Computed values

When ordered Ca2Sn0.5Ge0.5S3 [#12] is calculated with HSE06, the atomic volume is 23 Å^3/atom. We ran r2SCAN, at 300 K with vibrations on B-Ta2O5 and found that its V(300 K) from r2SCAN with phonon contributions is 12.05 Å^3/atom. Experiment gives Ta2O5 (Pmmm) a volume of 12.73 Å³/atom (diffraction). When ZrTeSeS [#11] is calculated with r2SCAN+rVV10, the root-mean-square displacement of Zr along one axis at 298 K is 0.088 angstrom, the root-mean-square displacement of Te along one axis at 298 K is 0.102 angstrom, the root-mean-square displacement of Se along one axis at 298 K is 0.104 angstrom and the root-mean-square displacement of S along one axis at 298 K is 0.089 angstrom. We ran r2SCAN on Sc12Ni6Pd intermetallic [#204] and found that its Sc 3d orbital occupancy per atom is 1.9, its normalized first moment of the occupied Sc 3d projected density of states about EF is -1.49 eV, its Ni 3d orbital occupancy per atom is 8.9, its normalized first moment of the occupied Ni 3d projected density of states about EF is -2.22 eV, its Pd 4d orbital occupancy per atom is 9.3 and its normalized first moment of the occupied Pd 4d projected density of states about EF is -3.16 eV. When the strontium tungstate (112) [I4_1/a]/lanthanum oxide (0001) [P-3m1] interface is calculated with r2SCAN+rVV10, the work of separation W_sep is 1.18 J m-2, the smallest cross-interface atomic separation is 2.16 angstrom and the dipole-induced potential shift at the interface is 0.73 eV. When the zinc beryllium selenide ZnBe3Se4 [#215] is calculated with r2SCAN, the a-axis lattice thermal conductivity at 300 K (r2SCAN, phonon BTE) is 28.06 W/mK, the lattice thermal conductivity along the b axis at 300 K (BTE, r2SCAN) is 28.06 W/mK, the r2SCAN BTE lattice thermal conductivity along c at 300 K is 28.06 W/mK, the thermal-conductivity-weighted median phonon mean free path at 300 K from r2SCAN BTE calculations is 158.0 nm, the isotopically pure average lattice thermal conductivity at 300 K (r2SCAN, BTE) is 32.17 W/mK and the proportion of heat-carrying phonon scattering due to four-phonon interactions in an r2SCAN BTE calculation at 300 K is 6.1 %. When the niobium ruthenium rhodium germanide NbRuRhGe [#119] is calculated with r2SCAN, the bulk modulus B0 is 243 GPa. When a vanadium-for-Ge substitution in KTP-type KGeO(PO4) (site 4a at 0.13 0.5 0.56) is calculated with r2SCAN with HSE06 band edges (remark: further charges may be stable), the number of unpaired spins in charge state +1 is 0.00, the number of unpaired spins in charge state 0 is 1 and the number of unpaired spins in charge state -1 is 2. We ran TM on the lanthanum copper arsenide LaCuAs2 [#166] (on the lattice of LaIrAs2) and found that its N(E) within ~0.2 eV of EF is 0.774 states/eV per atom and its Fermi velocity averaged over the Fermi surface is 4.851 10⁵ m/s. We ran r2SCAN on Mg4S2SeTe [I-42m] and found that its lowest optical phonon frequency at Γ (imaginary shown as negative) is 93.44 cm⁻¹, its average high-frequency dielectric constant is 4.258, its static refractive index n(0) averaged over directions is 2.063 and its refractive index difference ne − no is 0.009. When AgCO2 [P21/c] is calculated with r2SCAN, the vibrational contribution to the free energy at 50 K is 94 meV per atom, the vibrational contribution to the free energy at 100 K is 90 meV per atom, the vibrational contribution to the free energy at 200 K is 76 meV per atom, the vibrational contribution to the free energy at 298 K is 54 meV per atom, the vibrational contribution to the free energy at 600 K is -43 meV per atom and the vibrational contribution to the free energy at 1000 K is -223 meV per atom. We ran r2SCAN+rVV10 shifted to the HSE06 gap on CsTl2ClF2 [#11] and found that its n at 589 nm along the indicatrix axis 3° from the crystallographic c axis is 1.90, its refractive index for 589 nm light polarised parallel to the b-axis is 1.95 and its principal refractive index at 589 nm (axis close to the bc-plane normal) is 2.00.